1. SnZnS2 (P63mc, no. 186): rVV10 lowest q = 0 optical phonon frequency ν_opt (minus sign if imaginary) 23.98 cm^-1
2. Cs3V2Br9 (P63/mmc, no. 194), 300 K: r²SCAN+U+rVV10 cubic-to-harmonic force ratio in percent at classical thermal displacements 25, percent 4-phonon contribution to τ⁻¹ of heat-carrying phonons 12, percentage contribution of tunneling to thermal conductivity 27
3. YIrSi3 (I4mm): rev-vdW-DF2 atomic volume 17.2 Å³ per atom
4. Sb4Te3 (R-3m, no. 166), start: HSE06: G0W0 from HSE06 with spin-orbit coupling E_inv (G0W0, negative for inverted bands) -0.99 eV
5. Sc3Al5O12 (Ia-3d, no. 230): HSE06+D3 static dielectric constant ε0 14.9
6. HfNb2As (Cmcm): r2SCAN ε2^inter(0.5 eV) 32, ε2^inter(0.75 eV) 36, ε2^inter(1 eV) 32, ε2^inter(1.25 eV) 30, ε2^inter(1.5 eV) 26, ε2^inter(2 eV) 21
7. Na5H7S4O18 (P-1): HSE06 calculated smallest direct gap 7.39 eV, calculated band gap including spin-orbit coupling 7.39 eV
8. Y6Ru2Bi (Immm, no. 71): r2SCAN shortest Ru–Ru distance 2.52 angstrom, minimum yttrium–ruthenium bond distance d_min 2.71 angstrom, minimum yttrium–bismuth bond distance d_min 3.21 angstrom
9. a-Sc2O3 on an InGaAs2 substrate: r²SCAN with hybrid band edges, after melting in r²SCAN (remark: this method failed its lab check) conduction band offset (Sc2O3 relative to InGaAs2) 2.383 eV, valence band offset (barrier for holes) 2.874 eV
10. Mg56GeSi7N48 (F222, no. 22): r2SCAN net spin moment 0.00 μ_B/atom
11. 1T-HfTe2 (P-3m1, no. 164): HSE06+SOC undoped electrical conductivity over relaxation time along the a axis at room temperature 56 ×10¹⁸ per Ω m s, undoped electrical conductivity over relaxation time along the a axis at 600 K 61 ×10¹⁸ per Ω m s, undoped electrical conductivity over relaxation time along the a axis at 900 K 68 ×10¹⁸ per Ω m s, intrinsic c-axis conductivity normalised by the relaxation time τ at room temperature 10 ×10¹⁸ per Ω m s, intrinsic c-axis conductivity normalised by the relaxation time τ at 600 K 11 ×10¹⁸ per Ω m s, intrinsic c-axis conductivity normalised by the relaxation time τ at 900 K 12 ×10¹⁸ per Ω m s
12. MgCdTe2 (I-42d, no. 122), V_Cd defect: HSE06 transition level ε(+2/0) measured from the VBM 0.59 eV, transition level ε(+2/0) measured down from the CBM 1.86 eV, acceptor ionization energy (0/-1) 0.78 eV, transition level ε(0/-1) measured down from the CBM 1.67 eV, transition level ε(-1/-2) measured from the VBM 0.88 eV, transition level ε(-1/-2) measured down from the CBM 1.57 eV
13. ZnAlSbTe (R3m, no. 160): full matrix elements in PBEsol, on HSE06's bands full-matrix-element electron mobility 1400 cm²/Vs
14. CuNiSe2 (P-1, no. 2): r2SCAN average QTAIM charge of Cu 0.42 e, average QTAIM charge of Ni 0.51 e, average QTAIM charge of Se -0.46 e
15. BaGeV2O8 (P-3, no. 147): r²SCAN shifted to the HSE06 gap optical absorption edge at 1 μm⁻¹ (direct transitions only) 4.93 eV, calculated absorption edge offset above Eg 0.13 eV, optical absorption edge at 10 μm⁻¹ (direct transitions only) 5.13 eV, 589 nm absorption coefficient due to k-conserving transitions 0.00 per μm, theoretical maximum power conversion efficiency of a 0.5 μm thick solar cell from direct absorption 0.0 %
16. MnZrO4 (P2/c, no. 13): r²SCAN+U Néel point 62 K, MFA critical temperature Tc 104 K, TCW -91 K, magnon bandwidth 19 meV, max. magnon speed 6.5 km/s, smallest spin wave velocity 4.0 km/s
17. Sr2MnPt4Si3 (P-4m2, no. 115): r2SCAN average QTAIM charge of Sr 1.41 e, average QTAIM charge of Mn 0.82 e, average QTAIM charge of Pt -1.43 e, average QTAIM charge of Si 0.69 e
18. CaTaWO6 (P42nm, no. 102): r²SCAN+SOC spin-only saturation magnetization μ₀M_s 0.10 T
19. ScZnGa (P63mc, no. 186): r2SCAN absorption cross section per particle volume (C_abs/V) for a small sphere immersed in water, 400 to 700 nm 15 μm²/μm³, absorption cross section per particle volume (C_abs/V) for a small sphere immersed in water, 700 to 1350 nm 2.9 μm²/μm³
20. In4BPAs4 (Imm2, no. 44): HSE06 atomic volume 24.5 Å³ per atom
21. Sc4Rh3Pd (R-3m, no. 166): r2SCAN ε2^inter(0.5 eV) 81, ε2^inter(0.75 eV) 31, ε2^inter(1 eV) 19, ε2^inter(1.25 eV) 15, ε2^inter(1.5 eV) 14, ε2^inter(2 eV) 10
22. Ca4Al2Sb2Se3 (R-3m): HSE06 calculated smallest direct gap 2.34 eV, calculated band gap including spin-orbit coupling 1.18 eV
23. PdCu4Zn (C2/m, no. 12): r2SCAN shortest Cu–Cu distance 2.54 angstrom, minimum copper–zinc bond distance d_min 2.55 angstrom, minimum palladium–zinc bond distance d_min 2.58 angstrom
24. BaPrMn2O6 (P4/mmm, no. 123): r²SCAN+U L* value 45, CIELAB a* (+ red, − green) 12, CIELAB b* 19, chroma (C*ab) 23
25. Bi3InSn2Se8 (C2/m), Sn on Bi's site, site 2a at 0 0 0: r²SCAN+rVV10 with HSE06 band edges (remark: further charges may be stable) zero-phonon line (ZPL) for electron capture at q = 0 0.42 eV, structural relaxation energy after a defect of charge 0 captures an electron 0.23 eV, average phonon energy ⟨ħω⟩ for electron trapping at a defect of charge 0 17 meV, Huang–Rhys factor (lower bound) for electron capture in the 0 charge state 13.7, classical barrier for nonradiative electron capture in the 0 charge state 0.04 eV
26. In3PS3 (P3m1, no. 156): HSE06 calculated electronic band gap 1.42 eV
27. K3SmAs2S8 (C2/c, no. 15), (11-1) surface, outermost layer K, subsurface a half-occupied layer of K and 3 S: r²SCAN+rVV10 surface energy γ 0.29 J/m^2
28. TiMn2Ga4 (I4/mmm, no. 139): r2SCAN resistivity–mean free path product along the worst axis 17.5 ×10⁻¹⁶ Ω m², transport spin polarization Pt 39 %
29. SiO2 (P6322, no. 182), +1.6% uniaxial deformation along [0001]: r2SCAN (remark: without LO-TO splitting) ω_max(Γ) 1232 cm^-1 [observed: unstrained SiO2 (P42/mnm): highest zone-centre phonon 966.2 cm⁻¹ (Raman)]
30. TiRhSi, (100) thin film, thickness ≈ 12 Å, Hf substituted for the outermost Ti: HSE06 vacuum work function 3.02 eV
31. Ca3SnBr8 (R-3m, no. 166): HSE06 calculated band gap of the monolayer 3.95 eV
32. melt-quenched amorphous Na22.22Si22.22O55.56, Ti_Si defect: HSE06 (remark: this method missed its lab check; a learned potential made the glass; HSE06 spreads holes too much in silica) σ of the vertical level E − EV over sites, q = -1 → 0 0.18 eV, σ of the vertical level E − EV over sites, q = -2 → -1 0.38 eV